DFT-r2SCAN predicts that CoGe2Rh4 in R-3m has a volume of 14.2 Å³/atom. r2SCAN+SOC gives As4Sc7Zr in I-42m a volume of 19.9 Å³/atom. r2SCAN+rVV10 gives Th3Y in C2/m a volume of 31.6 Å³/atom. revTPSS predicts that BaTiSi3O9 in P-6c2 has a volume of 13.6 Å³/atom. In the lab, it shows a volume of 13.31 Å³/atom (diffraction). PET-OMat-S (machine-learned potential) predicts that ordered Mg0.5Zn0.5O in P3m1 (+2% (0001) biaxial strain) has a volume of 12.5 Å³/atom. r2SCAN+rVV10 gives Bi2S6SnSr in R3 a volume of 26.4 Å³/atom. DFT-HSE06 gives Sr2MgRhO6 in I4/m a volume of 12.1 Å³/atom. DFT-r2SCAN gives CdCl12Cs4In2 in R-3m a volume of 30.2 Å³/atom. DFT-r2SCAN predicts that Ga4Se4TeS in Imm2 (1 + 1 superlattice) has a volume of 28.4 Å³/atom. DFT-r2SCAN gives Nb3N2 in R-3c a volume of 12.4 Å³/atom. DFT-HSE06 predicts that FeHf2Mn3 in R-3m (remark: doubtful) has a volume of 17.3 Å³/atom. DFT (LDA) predicts that AgHgPS4 in Pc has a volume of 20.2 Å³/atom. DFT-r2SCAN gives CuGe2MnSr in I-4m2 a volume of 19.4 Å³/atom. DFT-r2SCAN gives HfSn3 in Pmmm a volume of 25.9 Å³/atom. DFT-PBEsol predicts that Fe3Ge in Fm-3m has a volume of 11.3 Å³/atom. Measurements on Fe3Ge (P63/mmc) find a volume of 12.21 Å³/atom (diffraction). rev-vdW-DF2 predicts that Al5N2P3 in R3m has a volume of 16.4 Å³/atom. r2SCAN+rVV10 predicts that Bi5Ga2Ge3 in P1 has a volume of 28.8 Å³/atom. DFT-r2SCAN predicts that CrSi in P2_13 (+1.5% (111) biaxial strain) has a volume of 12.1 Å³/atom. When unstrained CrSi (P213) is measured, the volume is 12.33 Å³/atom (diffraction). DFT-r2SCAN predicts that hexagonal perovskite Ba5O15Ta4 has a volume of 14.4 Å³/atom. Experiment gives it a volume of 14.23 Å³/atom (diffraction). DFT-r2SCAN predicts that Ca2NiRhSb2 in Ibam has a volume of 22.4 Å³/atom. r2SCAN+U+rVV10 predicts that Ag4MnCl6F in F-43m has a volume of 26.6 Å³/atom. r2SCAN+U+rVV10 gives CoCs2I4 in Pnma a volume of 45.0 Å³/atom. DFT-r2SCAN gives Sc2Te3 in C2/c a volume of 30.3 Å³/atom. Experimentally, Sc2Te3 (Fddd) has a volume of 29.41 Å³/atom (298 K, diffraction). r2SCAN+rVV10 predicts that RhSe3Y in P-1 (spin-unpolarized) has a volume of 24.2 Å³/atom. DFT-r2SCAN predicts that Au3Mo2Ni3 in Pmmn has a volume of 14.3 Å³/atom. DFT-r2SCAN gives vysotskite (PdS) in P4_2/m (uniaxial strain ε = -1.2% along [100]) a volume of 17.3 Å³/atom. Experimentally, unstrained PdS (P42/m) has a volume of 17.07 Å³/atom (diffraction). DFT-PBEsol predicts that ordered ScTe0.75Se0.25 in Pm-3m (Imma-type order, 50% pairs of dissimilar atoms) has a volume of 23.3 Å³/atom. PET-MAD-S 1.6 (machine-learned potential) predicts that HfNi3Pt3Ti in Fmmm (under 6 GPa) has a volume of 13.5 Å³/atom. CHGNet 0.3.0 (machine-learned potential) predicts that hcp Ni in P6_3/mmc has a volume of 10.7 Å³/atom. In experiments on Ni (Fm-3m), the volume is 10.94 Å³/atom (293 K, diffraction). DFT-r2SCAN predicts that Be17Ru3 in Im-3 has a volume of 9.0 Å³/atom. DFT-r2SCAN predicts that C2GaMo3 in P6_3/mmc has a volume of 12.4 Å³/atom. PET-OMat-S (machine-learned potential) gives ordered PbSi0.5Ge1.5 in P3m1 a volume of 29.4 Å³/atom.